Computed values

hexagonal close-packed Ru, +2% uniaxial strain along [1-100] / MS2 / computed energy gap: 0.00 eV; vs experiment: unstrained Ru (P63/mmc): band gap = 0 eV (a metal, no gap)
MgMnTe2 (R-3m) / HSE / computed energy gap: 0.87 eV
Cl<sub>2</sub>CrF<sub>2</sub>In<sub>2</sub> (P-1) / HSE / computed energy gap: 2.49 eV
HP-B<sub>3</sub>KO<sub>5</sub> / HSE / computed energy gap: 7.66 eV
Au<sub>5</sub>Mo (P2/m), +1.6% biaxial strain in the (001) plane, other dimensions held / HISS / computed energy gap: 0.00 eV
IRhTe (P2<sub>1</sub>/m) / HSE / computed energy gap: 1.13 eV
RuIrNi4Al2C (P4/mmm) / SCAN / computed energy gap: 0.00 eV
ludwigite (BFeMg<sub>2</sub>O<sub>5</sub>) / HSE / computed energy gap: 3.02 eV
FeIrNa<sub>2</sub>O<sub>6</sub> (Cm) / HSE / computed energy gap: 0.36 eV
AsNb<sub>3</sub>P<sub>2</sub> (010) surface (Fdd2), 3.6 Å film / HSE / computed energy gap: 0.00 eV
Cs5CuO2Te (P4/mmm) / HSE / computed energy gap: 1.92 eV
YAgF4 (Cmmm) / HSE / computed energy gap: 4.30 eV
Ge<sub>2</sub>Ni<sub>3</sub>Pd<sub>3</sub>Si (10-10) surface (P-62m), 16.1 Å film / GGA-PBEsol / computed energy gap: 0.00 eV
GeNaO<sub>5</sub>Pa (C2/c) / HSE / computed energy gap: 5.34 eV
C<sub>28</sub>H<sub>26</sub>Cu<sub>2</sub>N<sub>6</sub>S<sub>4</sub> (P-1) / HSE / computed energy gap: 1.67 eV
Ag<sub>4</sub>Hg<sub>3</sub>Se<sub>9</sub>Sn<sub>2</sub> (P1) / r2SCAN+rVV10 / computed energy gap: 0.52 eV
Al<sub>2</sub>O<sub>4</sub>Zn spinel (Fd-3m), start: HSE06 / G₀W₀@HSE06 with spin-orbit coupling / computed energy gap: 7.59 eV
hexagonal La<sub>2</sub>O<sub>3</sub> / r²SCAN / computed energy gap: 4.23 eV; vs experiment: band gap = 5.4 eV (single crystal, optical absorption edge)
C<sub>18</sub>H<sub>14</sub>MnN<sub>8</sub>O<sub>4</sub> (P-1) / r2SCAN+rVV10 / computed energy gap: 2.20 eV
C<sub>4</sub>CoCsO<sub>4</sub> (I-4), -1.5% biaxial strain in the (001) plane / GLLB-SC / computed energy gap: 5.66 eV
In4CuO7 (C2/m) / HSE12s / computed energy gap: 0.00 eV
CaAs2O6 (P-31m) / an optimally tuned hybrid with spin-orbit coupling / computed energy gap: 6.99 eV
C<sub>14</sub>H<sub>10</sub>ClN<sub>3</sub>O<sub>3</sub>S (P-1) / HSE / computed energy gap: 2.93 eV
CdGa4P4S (R3m) / HSE / computed energy gap: 2.43 eV
GaO<sub>3</sub>Pr (R-3c) / DD-RSH-CAM (remark: 4f levels left out) / computed energy gap: 6.71 eV
KGaSi3O8 (P-1) / HSE / computed energy gap: 6.51 eV
Pd<sub>3</sub>Te<sub>16</sub>V<sub>4</sub> (C2/m) / HSE / computed energy gap: 0.00 eV
MgSe<sub>3</sub>Sr<sub>2</sub> (Immm), on the lattice of Ca2MgSe3 / HSE / computed energy gap: 2.85 eV
BNTi<sub>2</sub> (Cmcm), +2.25% shear strain between [100] and [010] / r²SCAN / computed energy gap: 0.00 eV
BaPd<sub>2</sub>S<sub>4</sub> (P2<sub>1</sub>/m) / HSE / computed energy gap: 1.85 eV
B<sub>2</sub>Ru<sub>5</sub>SnY<sub>2</sub> (P4/mbm) / r²SCAN / computed energy gap: 0.00 eV
Li3MnCr2S6 (C2/m) / HSE / computed energy gap: 0.78 eV